Computed values

* Rb2MnO3 [C2/c, No. 15]: PBE+U crystal density 4.12 g/cm3
* SrCO3 [P63mc, No. 186]: DFT-r2SCAN volume 13 Å^3/atom; vs lab value: SrCO3 (Pnma): volume = 12.95 Å³/atom (diffraction)
* Sn(SCN)2 [P-1, No. 2]: r2SCAN+rVV10 crystal density 2.86 g/cm3, signed distance to the hull of all other phases (positive above) 360 meV atom⁻¹, atomisation energy per atom 4.82 eV atom⁻¹
* Li2CO3 [C2, No. 5]: DFT-r2SCAN calculated energy gap 5.4 eV; vs lab value: Li2CO3 (C2/c): optical gap = 7.5 eV (roughly, between 7.1 and 7.6 eV by the onset's assumed shape, at 295 K, by reflection electron energy loss spectroscopy)
* Pt2Zn [I4/mmm, No. 139]: DFT-PBEsol bulk resistivity at room temperature 4 micro-ohm cm
* hematite (Fe2O3), start: r²SCAN: G0W0@r2SCAN QP gap Eg from r2SCAN-based G0W0 2.40 eV, G0W0/r2SCAN lowest spin-allowed direct bandgap 2.41 eV, CBM spin splitting (G0W0, r²SCAN starting point) 0.00 eV, spin splitting ΔE_VBM (G₀W₀/r²SCAN) 0.00 eV; vs lab value: band gap = 2.1 eV (hematite, n-type)
* HfO2 [P42/nmc], +0.8% biaxial strain in the (001) plane: DFT-PBEsol average high-frequency dielectric constant 5.141; vs lab value: unstrained HfO2 (phase not stated): electronic permittivity = 4 (refractive index squared)
* NaSrNiGe [Cmcm, No. 63]: DFT-r2SCAN mean interband contribution to Im ε between 800 and 2500 nm 31.7, mean absorption cross section per unit volume of a small sphere in water at wavelengths from 700 to 1350 nm 8.0 μm² per μm³, mean absorption cross section per unit volume of a small sphere in water at wavelengths from 400 to 700 nm 48.7 μm² per μm³
* Ga2Al3P4As [Cm, No. 8], neutral As_{Al} (site 3 of 3), supercell of 30 atoms: DFT-PBEsol mean outward NN displacement Δr around the defect 0.118 Å, largest host-atom relaxation distance 0.126 Å
* ScMgRhPt [F-43m, No. 216], pair: Pt Rh: a learned potential, in random cells that it relaxed and DFT didn't ordering energy from a machine-learning potential, with cells relaxed by the potential rather than by DFT 9 meV atom⁻¹
* HfTaCN [P4/mmm, No. 123]: DFT-PBEsol (remark: without LO-TO splitting) highest phonon wavenumber at q = 0 (without LO–TO splitting) 609 cm-1
* BaAu2SiSe4 [I222, No. 23]: r2SCAN+rVV10 formation energy from the elements -0.8 eV atom⁻¹
* MgSb2Te4 [R-3m]: rev-vdW-DF2 net magnetization 0.0 μ_B/atom
* TiNbC2 [P-3m1]: DFT-PBEsol calculated energy gap 0.0 eV
* B2 CoAl: a calculation of the electrons' pair interaction (RPA screening on LDA's bands, with Morel-Anderson retardation) Morel–Anderson pseudopotential for 25 meV phonons 0.09
* L1₁-ordered PtCu, at a pressure of 15 GPa: DFT-PBE (remark: doubtful) near-Fermi-level density of states (DOS, window half-width ≈ 0.2 eV) 0.387 states/eV per atom